First-principles data

LDA gives triclinic Zr₄S₂TeSe₅ (P1, no. 1) (remark: doubtful: the gap is so narrow that the bands may be crossed or inverted) a calculated Eg of 0.1 eV.
r²SCAN + spin-orbit coupling gives n-type conduction in rhombohedral LiYSe₂ (R-3m, no. 166) a thermoelectric power at 900 K and a carrier density of 1e+18 cm⁻³ of -663 μV/K, a thermoelectric power at 900 K and a carrier density of 1e+19 cm⁻³ of -465 μV/K, a thermoelectric power at 900 K and a carrier density of 1e+20 cm⁻³ of -271 μV/K and a thermoelectric power at 900 K and a carrier density of 1e+21 cm⁻³ of -107 μV/K.
r²SCAN+U gives tetragonal FeOF (P4₂/m, no. 84) (at 600 kelvin) a κL along a of 3.2 W/(m K), a lattice thermal conductivity along the b axis of 3.2 W/(m K) and a lattice thermal conductivity κl in the c direction of 5.6 W/(m K).
r²SCAN predicts that cubic Tb₃Al (Pm-3m, no. 221) (remark: 4f moments left out) has a volume scaling exponent of the magnetic moment of 4.83 and a bulk modulus of 51.3 GPa.
r²SCAN gives tetragonal TaSiP (P4/nmm, no. 129) a K0 of 185 GPa.
r²SCAN+rVV10 gives the (001) surface of CsCuS4 (P212121) (ending in Cs over S) a γ_surf of 0.2 J/m^2.
r²SCAN+rVV10 gives rhombohedral Cs₂B₁₂Br₁₂ (R-3, no. 148) a formation energy from the elements of -0.8 eV per atom.
r²SCAN+U on a learned potential's paths predicts that Ba migration by the vacancy mechanism in Ba2CoGe2O7 (P-421m) (charge: 2, path: the easiest) has a barrier height for migration of 0.95 eV.
r²SCAN predicts that orthorhombic Sr₂BN₂Cl (Pnma, no. 62) has an E_above_hull of 0.0 meV/atom, a cohesive energy per atom of 5.15 eV per atom and a density of 3.46 g cm⁻³. Measurements on Sr2BN2Cl (orthorhombic) find a density of 3.48 g/cm³ (X-ray density).
r²SCAN gives La4Y5 (I4/mmm) a plasma frequency ωp of 2.38 eV, a root-mean-square Fermi velocity of 2.90 ×10⁵ m/s, a ρ·λ of 27.3 ×10⁻¹⁶ Ω m², a lowest Drude plasma frequency of 2.06 eV, a Drude plasma energy (maximum over directions) of 2.92 eV and a figure of merit ρλ along the optimal transport axis of 18.0 ×10⁻¹⁶ Ω m².
r²SCAN predicts that cubic Ba₂ScOsO₆ (Fm-3m, no. 225) has a formation energy from the elements of -2.8 eV per atom.
LDA predicts that orthorhombic ZrTi₂O (Cmmm, no. 65) has a volume per atom of 14 A^3/atom.
r²SCAN predicts that 6H-Ba₃SrTa₂O₉ (external pressure of 6 GPa) has a volume per atom of 16 A^3/atom. Measurements on Ba3SrTa2O9 (P63/m) at ambient pressure find a volume of 16.35 Å³/atom (diffraction).
r²SCAN+rVV10 predicts that Rb2GdErS4 (P-3m1) (remark: 4f levels left out) has a calculated smallest direct band-gap energy Eg,dir of 2.67 eV.
HSE06 predicts that trigonal YCuTe₂ (P3m1, no. 156) has a calculated Eg of 1.2 eV. In the lab, YCuTe2 (low-temperature trigonal, P-3m1) shows a band gap of 0.6 eV (ceramic).
r²SCAN gives monoclinic FeCoB₂ (P2₁/c, no. 14) a net magnetization of 0.3 μB per atom.
r²SCAN + spin-orbit coupling predicts that n-type conduction in α-KHF₂ has a thermoelectric power at 600 K and a carrier density of 1e+18 cm⁻³ of -512 μV/K, a thermoelectric power at 600 K and a carrier density of 1e+19 cm⁻³ of -316 μV/K and a thermoelectric power at 600 K and a carrier density of 1e+20 cm⁻³ of -137 μV/K.
r²SCAN predicts that tetragonal Y₃ScRh₄ (P4/mmm, no. 123) has an ε2 at 0.5 eV excluding the intraband (Drude) term of 78, an ε2 at 0.75 eV excluding the intraband (Drude) term of 42, an ε2 at 1 eV excluding the intraband (Drude) term of 32, an ε2 at 1.25 eV excluding the intraband (Drude) term of 20, an ε2 at 1.5 eV excluding the intraband (Drude) term of 14 and an ε2 at 2 eV excluding the intraband (Drude) term of 9.0.
r²SCAN predicts that Sc8Ge3PS4 (R-3m) has a zz component of the Ge electric-field-gradient tensor in its principal axis system of 1.41 ×10²¹ V/m², an EFG asymmetry parameter η at the Ge site of 0.91, a magnitude of the Ge quadrupole coupling constant of 6.68 MHz, a highest nuclear quadrupole resonance frequency of germanium of 1.04 MHz, a zz component of the P electric-field-gradient tensor in its principal axis system of 0.37 ×10²¹ V/m² and an EFG asymmetry parameter η at the P site of 0.00.
r²SCAN+rVV10 with HSE06 band edges gives the α-Ga (111)/rock-salt MgO (100) contact (remark: this method failed a lab check: a barrier's change between two metals on one substrate) a barrier height ΦBn of 3.10 eV and a barrier height ΦBp of 3.59 eV.
r²SCAN+rVV10 predicts that Ta2CSe2 (P-3m1) has a C11 of 273 GPa, a C12 of 52.6 GPa, a C13 of 18.4 GPa and a C33 of 73.1 GPa.
r²SCAN+D3(BJ) predicts that monoclinic C₄H₆As₁₀ (P2₁/c, no. 14) (external pressure of 1 GPa) has a volume per atom of 16 A^3/atom.
r²SCAN predicts that hexagonal TiMn₂AlC₂ (P6₃/mmc, no. 194) has a real part ε1 of the complex permittivity for 633 nm light of 9.0 and an imaginary part of the dielectric function at 633 nm of 23.
r²SCAN predicts that ceria (CeO2) (Fm-3m) has a lowest zone-centre optic mode frequency (negative when imaginary) of 270.9 1/cm, an isotropic average of the lattice thermal conductivity tensor at 300 K of 14.23 W/(m K) and an average lattice thermal conductivity of the isotopically pure crystal at 300 K of 14.26 W/(m K). When it is measured, the thermal conductivity is 14.1 W/(m K) (polycrystal, 95% dense, 295 K).
r²SCAN+rVV10 predicts that triclinic BaCu₂SnSeS₃ (P1, no. 1) has a m*_DOS (electrons) of 0.31 m0, an effective density of states for electrons at T = 300 K of 4.3e+18 per cm³, an energy distance from the lowest conduction band to the next of 0.91 eV, a hole effective mass of 1.2 m0, a hole DOS mass mdh of 1.9 m0 and an effective DOS Nv (T = 300 K) of 6.8e+19 per cm³.
r²SCAN gives cubic AgHf₄S₈ (F-43m, no. 216) a modulus of elasticity in shear of 26.2 GPa, a tensile modulus of 69.3 GPa, a Poisson ratio of 0.32, a density of 6.13 g cm⁻³, a bulk modulus of 65.2 GPa and a Ranganathan–Ostoja-Starzewski anisotropy index of 0.63.
optB88-vdW predicts that trigonal Ce₂O₃ (P-3m1, no. 164) has a calculated Eg of 0.0 eV. When it is measured, the band gap is 2.4 eV.
r²SCAN+rVV10 predicts that monoclinic C₁₀H₁₆Br₄Se (C2/c, no. 15) has an E_above_hull of 65 meV/atom, a cohesive energy per atom of 4.10 eV per atom and a density of 2.55 g cm⁻³.
r²SCAN with HSE06 band edges gives Hᵢ in rhombohedral LuBi(BO₃)₂ (R-3, no. 148) (under the most favorable growth conditions for the defect) a formation energy at the VBM for charge state +1 of -1.13 eV and a formation energy at the VBM for charge state -1 of 4.95 eV.
r²SCAN predicts that LuNbN2 (P63/mmc) has an E_above_hull of 0.0 meV/atom, a cohesive energy per atom of 6.83 eV per atom and a density of 10.55 g cm⁻³.
r²SCAN predicts that the (11-20) surface of rhombohedral Na₂AgIn₂ (R-3m, no. 166) has an E_vac − EF of 2.6 eV.
r²SCAN predicts that orthorhombic CsCaCuF₆ (Imma, no. 74) has a calculated Eg of 1.6 eV.